DFT results

## tetragonal Mg$_{2}$AgAlTe$_{4}$ [I$\bar{4}$2m]
PBEsol results
softest optical mode frequency at q = 0 (negative if unstable): 36.60 cm^-1
orientationally averaged electronic relative permittivity ε$_{r}$,∞: 7.016
orientation-averaged linear thermal expansion coefficient α$_{L}$(300 K): 4.254 ×10⁻⁶ K⁻¹
overall Grueneisen parameter (T = 300 K): 0.435
heat capacity at 300 K under constant pressure: 188.56 J/(mol K)
entropy S at T = 298.15 K: 324.16 J/(mol K)

## orthorhombic LaInSe$_{2}$ [Amm2]
PET-OMAD-S (machine-learned potential) results
softest optical mode frequency at q = 0 (negative if unstable): 29.96 cm^-1
orientation-averaged linear thermal expansion coefficient α$_{L}$(300 K): 15.39 ×10⁻⁶ K⁻¹
overall Grueneisen parameter (T = 300 K): 1.560
heat capacity at 300 K under constant pressure: 99.64 J/(mol K)
entropy S at T = 298.15 K: 180.32 J/(mol K)

## tetragonal In$_{2}$Al$_{2}$PBi$_{3}$ [P$\bar{4}$m2]
PBEsol results
softest optical mode frequency at q = 0 (negative if unstable): 26.41 cm^-1
orientation-averaged linear thermal expansion coefficient α$_{L}$(300 K): 4.871 ×10⁻⁶ K⁻¹
overall Grueneisen parameter (T = 300 K): 0.533
heat capacity at 300 K under constant pressure: 188.32 J/(mol K)
entropy S at T = 298.15 K: 325.20 J/(mol K)

## cubic platinum dibismuthide (PtBi2)
PET-OMAD-S (machine-learned potential) results
softest optical mode frequency at q = 0 (negative if unstable): 39.55 cm^-1
orientation-averaged linear thermal expansion coefficient α$_{L}$(300 K): 10.39 ×10⁻⁶ K⁻¹
overall Grueneisen parameter (T = 300 K): 1.704
heat capacity at 300 K under constant pressure: 74.55 J/(mol K)
entropy S at T = 298.15 K: 141.18 J/(mol K)
measured: PtBi2 (α): linear thermal expansion coefficient = 11 10⁻⁶/K (293 K)

## rhombohedral TaV$_{2}$N$_{3}$ [R32]
PBEsol results
softest optical mode frequency at q = 0 (negative if unstable): 296.4 cm^-1
orientation-averaged linear thermal expansion coefficient α$_{L}$(300 K): 4.508 ×10⁻⁶ K⁻¹
CTE perpendicular to c at 300 K: 4.857 ×10⁻⁶ K⁻¹
linear thermal expansion coefficient parallel to the c axis at 300 K: 3.810 ×10⁻⁶ K⁻¹
overall Grueneisen parameter (T = 300 K): 1.528
heat capacity at 300 K under constant pressure: 104.70 J/(mol K)

## alpha-quartz silicon dioxide (SiO2), at 1.5 GPa
PET-OMAD-S (machine-learned potential) results
softest optical mode frequency at q = 0 (negative if unstable): 126.5 cm^-1
orientation-averaged linear thermal expansion coefficient α$_{L}$(300 K): 10.64 ×10⁻⁶ K⁻¹
CTE perpendicular to c at 300 K: 11.62 ×10⁻⁶ K⁻¹
linear thermal expansion coefficient parallel to the c axis at 300 K: 8.696 ×10⁻⁶ K⁻¹
overall Grueneisen parameter (T = 300 K): 0.590
heat capacity at 300 K under constant pressure: 45.54 J/(mol K)
measured: SiO2 (P3221) at ambient pressure: linear thermal expansion coefficient = 7.5 10⁻⁶/K (along c, 298.15 K, fit to critically evaluated published measurements); SiO2 (alpha, P3121) at ambient pressure: heat capacity = 44.43 J/(mol K) (298 K); SiO2 (low quartz, P3121) at ambient pressure: linear thermal expansion coefficient = 14.2 10⁻⁶/K (in the basal plane, 273 to 393 K); SiO2 (quartz, P3121) at ambient pressure: linear thermal expansion coefficient = 14 10⁻⁶/K (quartz sand); SiO2 (α-quartz, P3121) at ambient pressure: Grüneisen parameter = 0.667 (293 K, from measured expansion, bulk modulus and heat capacity)

## rhombohedral CuInSe$_{2}$ (copper indium diselenide) [R3m]
PET-OMAD-S (machine-learned potential) results
softest optical mode frequency at q = 0 (negative if unstable): 31.87 cm^-1
orientation-averaged linear thermal expansion coefficient α$_{L}$(300 K): 8.144 ×10⁻⁶ K⁻¹
overall Grueneisen parameter (T = 300 K): 0.819
heat capacity at 300 K under constant pressure: 96.40 J/(mol K)
entropy S at T = 298.15 K: 162.72 J/(mol K)
measured: CuInSe2 (I-42d): linear thermal expansion coefficient = 6.6 10⁻⁶/K, standard entropy = 158.2 J/(mol K) (298.15 K, adiabatic calorimetry)

## trigonal ScAl$_{5}$N$_{6}$ [P31m]
r2SCAN results
softest optical mode frequency at q = 0 (negative if unstable): 233.4 cm^-1
orientation-averaged linear thermal expansion coefficient α$_{L}$(300 K): 3.042 ×10⁻⁶ K⁻¹
overall Grueneisen parameter (T = 300 K): 0.764
heat capacity at 300 K under constant pressure: 187.4 J/(mol K)
entropy S at T = 298.15 K: 130.3 J/(mol K)

## SrMg2P2 [P-3m1]
PBEsol results
softest optical mode frequency at q = 0 (negative if unstable): 130.3 cm^-1
orientation-averaged linear thermal expansion coefficient α$_{L}$(300 K): 12.07 ×10⁻⁶ K⁻¹
CTE perpendicular to c at 300 K: 10.53 ×10⁻⁶ K⁻¹
linear thermal expansion coefficient parallel to the c axis at 300 K: 15.16 ×10⁻⁶ K⁻¹
overall Grueneisen parameter (T = 300 K): 1.262
heat capacity at 300 K under constant pressure: 114.50 J/(mol K)

## cubic TaTiWMo [F$\bar{4}$3m]
PET-OMAD-S (machine-learned potential) results
softest optical mode frequency at q = 0 (negative if unstable): 129.8 cm^-1
orientation-averaged linear thermal expansion coefficient α$_{L}$(300 K): 7.133 ×10⁻⁶ K⁻¹
overall Grueneisen parameter (T = 300 K): 1.702
heat capacity at 300 K under constant pressure: 95.56 J/(mol K)
entropy S at T = 298.15 K: 136.96 J/(mol K)

## tetragonal AgGa$_{3}$As$_{2}$Te$_{2}$ [P$\bar{4}$m2]
PBEsol results
softest optical mode frequency at q = 0 (negative if unstable): 27.92 cm^-1
orientation-averaged linear thermal expansion coefficient α$_{L}$(300 K): 6.478 ×10⁻⁶ K⁻¹
overall Grueneisen parameter (T = 300 K): 0.739
heat capacity at 300 K under constant pressure: 190.88 J/(mol K)
entropy S at T = 298.15 K: 311.44 J/(mol K)

## Ge [Cmcm]
PET-OMAD-S (machine-learned potential) results
softest optical mode frequency at q = 0 (negative if unstable): 29.34 cm^-1
orientation-averaged linear thermal expansion coefficient α$_{L}$(300 K): 9.134 ×10⁻⁶ K⁻¹
overall Grueneisen parameter (T = 300 K): 0.936
heat capacity at 300 K under constant pressure: 23.45 J/(mol K)
entropy S at T = 298.15 K: 34.75 J/(mol K)
measured: Ge (Fd-3m): Grüneisen parameter = 0.72 (at normal volume (V/V0 = 1)), heat capacity = 22.5 J/(mol K) (historical 1886 measurement); Ge (cubic, Fd-3m): standard entropy = 31 J/(mol K); Ge (diamond cubic, Fd-3m): linear thermal expansion coefficient = 5.75 10⁻⁶/K (298 K)